We ran WC on HfSiO4 in I41/amd (+1% biaxial strain in the (100) plane) and found that its V/N is 10.9 Å^3/atom. In the lab, unstrained HfSiO4 (I41/amd) shows a volume of 10.73 Å³/atom (diffraction).
When SnCuDy in No. 186 is calculated with DFT (r2SCAN), the V/N is 21.3 Å^3/atom.
We ran PET-OMat-S (machine-learned potential) on GaAl2Zn3Au6Sr3 in No. 22 and found that its V/N is 22.1 Å^3/atom.
We ran DFT (r2SCAN) on Li6MoN4 in P42/nmc and found that its V/N is 9.8 Å^3/atom.
When Sn3Zn3P4 in No. 113 is calculated with r2SCAN+rVV10, the V/N is 23.1 Å^3/atom.
When AuPt3 in I4/mmm is calculated with hybrid DFT (HSE06), the V/N is 15.7 Å^3/atom.
We ran r2SCAN+U on SnCu3Cs2F12 in No. 14 and found that its V/N is 16.4 Å^3/atom.
When Co3Fe2MnSi6 in No. 12 is calculated with DFT (r2SCAN) (remark: doubtful), the V/N is 10.4 Å^3/atom.